{"formula": "triclinic C16H11N4O3Re", "sg": "P-1", "xc": "r2SCAN+rVV10", "V/N [Å^3/atom]": 10.4}
{"formula": "Zr4CoPt", "sg": "I422", "xc": "PET-OMat-S (machine-learned potential)", "V/N [Å^3/atom]": 19.5}
{"formula": "rhombohedral CdAlSbTe", "sg": "R3m", "xc": "r²SCAN", "V/N [Å^3/atom]": 32.0}
{"formula": "Mg2WMoO6", "sg": "P1", "xc": "r2SCAN+U", "V/N [Å^3/atom]": 11.0}
{"formula": "tetragonal NbRu5Si4", "sg": "P4/mmm", "xc": "rMS-RPBEl", "V/N [Å^3/atom]": 13.0}
{"formula": "Na2SO3", "sg": "P-3", "xc": "r²SCAN", "V/N [Å^3/atom]": 13.0, "observed": "volume = 13.10 Å³/atom (diffraction)"}
{"formula": "hexagonal KLiTe", "sg": "P-6m2", "xc": "GGA-PBEsol", "V/N [Å^3/atom]": 31.0, "observed": "KLiTe (P4/nmm): volume = 30.12 Å³/atom (diffraction)"}
{"formula": "orthorhombic Ag8InSn3", "sg": "Imm2", "xc": "SevenNet-0 (machine-learned potential)", "V/N [Å^3/atom]": 20.3}
{"formula": "orthorhombic FeGeOS", "sg": "P2_12_12_1", "xc": "r²SCAN", "V/N [Å^3/atom]": 17.9}
{"formula": "rhombohedral Cs2VI6", "sg": "R-3m", "xc": "r2SCAN+U+rVV10", "V/N [Å^3/atom]": 40.6}
{"formula": "triclinic Zr4ZnCdC", "sg": "P-1", "xc": "r²SCAN", "V/N [Å^3/atom]": 19.1}
{"formula": "monoclinic Ga2Al2NP3", "sg": "C2", "xc": "HSE", "V/N [Å^3/atom]": 17.5}
{"formula": "Ba2Sn3Bi2", "sg": "C2/m", "xc": "r2SCAN+rVV10", "V/N [Å^3/atom]": 34.6}
{"formula": "monoclinic C7H8N4S", "sg": "P2_1", "case": "at 1 GPa", "xc": "HSE06+D3", "V/N [Å^3/atom]": 9.5, "observed": "C7H8N4S (P21) at ambient pressure: volume = 10.49 Å³/atom (296 K, diffraction)"}
{"formula": "orthorhombic MgRhGe", "sg": "Pnma", "xc": "r²SCAN", "V/N [Å^3/atom]": 16.2}
{"formula": "Hg2ZnSeTe2", "sg": "P3m1", "case": "at 4 GPa", "xc": "r²SCAN", "V/N [Å^3/atom]": 28.9}
{"formula": "Ag2CdGeTe2Se2", "sg": "C2", "xc": "optPBE-vdW", "V/N [Å^3/atom]": 30.5}
{"formula": "FrH2PO2", "sg": "Pnma", "xc": "r²SCAN", "V/N [Å^3/atom]": 19.6}
{"formula": "triclinic W4Sb(N2)(N3)23", "sg": "P1", "xc": "HSE06+D3", "V/N [Å^3/atom]": 15.7}
{"formula": "trigonal PbBiO2F", "sg": "P3m1", "xc": "r2SCAN+rVV10", "V/N [Å^3/atom]": 16.6}
{"formula": "hexagonal Hf6BSb2", "sg": "P-62m", "xc": "r²SCAN", "V/N [Å^3/atom]": 19.7}
{"formula": "rhombohedral CdHg3S3Se", "sg": "R3m", "xc": "GAM", "V/N [Å^3/atom]": 28.9}
{"formula": "tetragonal Cd2OTe", "sg": "I-42d", "case": "+1.5% biaxial strain in the (100) plane", "xc": "GGA-PBEsol", "V/N [Å^3/atom]": 23.6}
{"formula": "BaNiF4", "sg": "Cmc21", "xc": "GGA-PBE", "V/N [Å^3/atom]": 15.2, "observed": "volume = 14.59 Å³/atom (296 K, diffraction)"}